crystal & space group & method & result & measured \\
\hline
Ti3WCu2 & P4/mmm & PBEsol & bulk modulus K 156 GPa & - \\
cubic sodium selenide (111)/cubic strontium chloride (111) heterojunction & - & r2SCAN+rVV10 with HSE06 band edges & valence band offset (Na$_2$Se relative to SrCl$_2$) 2.27 eV; conduction band offset (Na$_2$Se relative to SrCl$_2$) -1.43 eV & - \\
UZn2P2O10 & C2/m & HSE06 & computed minimum direct band gap 4.019 eV; orientationally averaged effective hole mass (harmonic average) 2.176 m_0 & - \\
NaCaAlCl6 & P312 & HSE06 & computed E$_g$ (direct) 5.93 eV; computed E$_g$^SOC 5.92 eV & - \\
tetragonal digallium tritelluride (Ga$_2$Te$_3$) & I4$_1$md & r2SCAN and r2SCAN+rVV10 & static dielectric constant ε$_0$ 9.5 & - \\
Cs4PtTe & P4/mmm & r2SCAN shifted to the HSE06 gap with spin–orbit coupling & index of refraction at 589 nm for light polarized perpendicular to the c-axis 2.34; real part of the refractive index for E ∥ c at 589 nm 2.31 & - \\
rhombohedral chromium trichloride (CrCl$_3$) & R-3c & LDA & V/N 18.5 Å3/atom & CrCl3 (P3212): volume 22.60 Å³/atom (diffraction) \\
diyttrium carbide/zinc telluride (110) stack & - & r2SCAN & interfacial energy σ -0.44 J/m² & - \\